Computed values

Within HISS, the (010) facet of Ca4AgCuN2 (calcium silver copper nitride) (Amm2) (film thickness 5.3 Å) is found to have a calculated bandgap energy of 0.00 eV.

Within r2SCAN+rVV10, amorphous Si0.5Y0.29La0.21O1.75 (remark: a learned potential made the glass) is found to have a harmonic specific heat at 500 K of 0.599 J g⁻¹ K⁻¹ and a harmonic specific heat at 600 K of 0.627 J g⁻¹ K⁻¹.

Within r2SCAN+rVV10, Pd2Te3 (palladium telluride) (R-3m) is found to have a Pd-4d N(EF) per eV per Pd atom of 0.33, a Te-5s N(EF) per eV per Te atom of 0.032 and a Te-5p N(EF) per eV per Te atom of 0.55.

Within r2SCAN+rVV10, C9H17NO6 (P2_1) is found to have a C 2p orbital occupancy per atom of 2.7, a centre of gravity of the occupied C 2p states with respect to the top of the valence band of -4.68 eV, a H 1s orbital occupancy per atom of 0.6, a centre of gravity of the occupied H 1s states with respect to the top of the valence band of -5.27 eV, an O 2p orbital occupancy per atom of 4.7 and a centre of gravity of the occupied O 2p states with respect to the top of the valence band of -3.18 eV.

Within HSE06 hybrid DFT, In4AlN4As (R3m) (-1.2% uniaxial strain parallel to [0001]) is found to have a calculated bandgap energy of 0.00 eV.

MgSiF6 (magnesium hexafluorosilicate) (Fm-3m) was studied in r2SCAN meta-GGA, where its density of states effective mass for electrons equals 0.58 mₑ, its conduction band effective density of states Nc at 300 K equals 1.1e+19 cm^-3, its energy distance from the lowest conduction band to the next equals 4.12 eV, its mh equals 3.6 mₑ, its density-of-states mass md* for holes equals 17 mₑ and its Nv at 300 K equals 1.7e+21 cm^-3.

TlNbOCl4 (Pbca) was studied in r2SCAN+rVV10, where its energy above the ground-state hull equals 6 meV/atom, its crystal binding energy relative to isolated atoms equals 4.25 eV/atom, its theoretical density equals 4.18 g/cc and its formation energy with SOC equals -1.765 eV/atom.

Within r2SCAN meta-GGA, MgRh2PdB (magnesium rhodium palladium boride) (P4/mmm) is found to have an unscreened Drude plasma energy of 3.71 eV, a lowest bulk plasmon energy of 15.58 eV, a plasmonic quality factor −ε1/ε2 at 633 nm of 0.07, a solar absorptance of an opaque sample of 42 %, a fraction of daylight transmitted by a 10-nm-thick film of 19 % and a spectral width of the hyperbolic regime of 0.00 eV.

TmOI (thulium oxyiodide) (P4/nmm) was studied in r2SCAN+D4, where its average volume per atom equals 23.0 Å³/atom. As measured, it has a volume of 23.22 Å³/atom (diffraction).

the Sc-Ru-Sn compound Sc6Ru5Sn (Immm) was studied in r2SCAN meta-GGA, where its average volume per atom equals 17.1 Å³/atom.

Sn2SeS3 (Pm) was studied in HSE06 with spin–orbit coupling, where its intrinsic S at T = 900 K (DOS scattering model) equals -585 uV/K.

Within r2SCAN+rVV10, a film of trigonal Sb2Te(0001) on cubic LaCd(110) is found to have a work per unit area to separate the interface into two free surfaces of 1.43 J/m², a shortest nearest-neighbour distance across the interface of 2.82 Å and an interfacial contact potential of 1.60 eV.